DFT (r2SCAN) run on GdMoC2 (gadolinium molybdenum carbide) (Pnma) finished: bulk modulus = 199 GPa
DFT-PBEsol run on cubic cadmium selenide (F-43m), +0.8% biaxial strain parallel to (001) finished: bulk modulus = 51 GPa; vs expt.: unstrained CdSe (wurtzite, P63mc): bulk modulus 53 GPa
DFT-PBE run on VWB3 (vanadium tungsten boride) (Cmcm) finished: bulk modulus = 308 GPa
DFT-PBEsol run on Ru-Cu-Nb compound RuCuNb2 (P4/mmm) finished: bulk modulus = 210 GPa
PET-OMAD-S (machine-learned potential) run on Pt2TeS (Fmmm) finished: bulk modulus = 97 GPa
DFT-PBEsol run on A15 Nb3Si (Pm-3n) finished: bulk modulus = 197 GPa
DFT (r2SCAN) run on La2GeAs (I41/amd) finished: bulk modulus = 63 GPa
SevenNet-0 (machine-learned potential) run on L12 Pd3Pt finished: bulk modulus = 172 GPa
DFT (r2SCAN) run on YZnGe (yttrium zinc germanide) (P6_3/mmc) finished: bulk modulus = 88 GPa
DFT-PBEsol run on Zr2RuC (zirconium ruthenium carbide) (P6_3/mmc) finished: bulk modulus = 189 GPa
DFT-PBEsol run on VWC (I-4m2) finished: bulk modulus = 249 GPa
MACE-MPA-0 (machine-learned potential) run on MoHfP2 (molybdenum hafnium phosphide) (P-3m1) finished: bulk modulus = 195 GPa
DFT (r2SCAN) run on Ti-Cu-Al compound Ti2CuAl (P4/mmm) finished: bulk modulus = 130 GPa
PET-OMAD-S (machine-learned potential) run on Ca3PbSe4 (calcium lead selenide) (Pm-3m) finished: bulk modulus = 52 GPa
DFT-PBE run on Ta4Fe5Si3 (tantalum iron silicide) (Amm2) finished: bulk modulus = 229 GPa
DFT-PBEsol run on zinc-blende ZnSe (F-43m), -2% biaxial strain parallel to (001) finished: bulk modulus = 71 GPa; vs expt.: unstrained ZnSe (F-43m): bulk modulus 62.4 GPa